Experiment gives CuSe2 (Pa-3) a band gap of 0 eV (a metal, no gap). When CuSe2 (Pa-3) is calculated with r2SCAN meta-GGA, the calculated energy gap is 0.00 eV.
We ran r2SCAN meta-GGA on In12 Mg7 Zn1 (P-1, triclinic) and found that its V/N is 24.5 Å³/atom.
When B5 Na1 O9 Pb1 (P2_1/c, monoclinic) is calculated with r2SCAN meta-GGA, the incompressibility is 36 GPa.
When Ni1 Np1 S3 Sr1 (Cmcm, orthorhombic) is calculated with r2SCAN meta-GGA, the energy above the convex hull is 21 meV/atom, the cohesive energy (E_coh) is 5.08 eV atom⁻¹, the crystal density is 6.21 g/cm³ and the DFT+SOC formation energy is -1.784 eV atom⁻¹.
We ran r2SCAN+rVV10 on C14H18Br2N2 (P1, triclinic) and found that its average atomic basin volume of carbon from Bader analysis is 9.9 Å3, its average atomic basin volume of hydrogen from Bader analysis is 6.0 Å3, its average atomic basin volume of nitrogen from Bader analysis is 10.7 Å3 and its average atomic basin volume of bromine from Bader analysis is 43.0 Å3.
We ran r2SCAN meta-GGA on ScHfIr2 (P4/mmm) (remark: metallic, and in good metals electrons carry most of the heat) and found that its PBEsol Wiedemann-Franz electronic thermal conductivity κ_el at 300 K is 57 W m-1 K-1, its B/G is 2.37, its v_l is 4.43 km s⁻¹, its transverse acoustic velocity is 2.30 km s⁻¹, its mean sound velocity v_m is 2.57 km s⁻¹, its characteristic Debye temperature Θ is 298 K and its minimal lattice thermal conductivity (k_min) is 0.76 W m-1 K-1.
When La1 Pd1 (Cmcm, orthorhombic) is calculated with r2SCAN meta-GGA, the R at λ = 450 nm is 39 %, the R at λ = 550 nm is 49 %, the R at λ = 633 nm is 51 % and the R at λ = 650 nm is 51 %.
We ran r2SCAN meta-GGA on HgAl2S4 (I-4) and found that its wavenumber of the most intense infrared band is 417 cm^-1, its I_IR of the strongest band is 1038 km/mol, its ΣI_IR is 3113 km/mol and its maximum polar LO phonon wavenumber is 494 cm^-1.
When Cu1 F1 Mg1 Te1 (P4/nmm, tetragonal) is calculated with DFT (PBEsol), the ΔH_f is -1.34 eV atom⁻¹.
We ran r2SCAN meta-GGA on Rh2MoO6 (P42/mnm) and found that its CIE L* is 70, its a* coordinate in CIELAB color space is 5, its CIE 1976 b* coordinate is 13 and its CIELAB chroma C* is 14.
We ran r2SCAN meta-GGA on Fe14 Ga1 Zn1 (Cmmm, orthorhombic) and found that its product of resistivity and electron mean free path along the least favourable axis is 13.7 ×10⁻¹⁶ Ω m² and its transport spin polarization P_t is 67 %.
We ran r2SCAN meta-GGA on Ca1 In3 Sc2 (P4/mmm, tetragonal) and found that its CIE L* is 80, its a* coordinate in CIELAB color space is -2, its CIE 1976 b* coordinate is 3 and its CIELAB chroma C* is 4.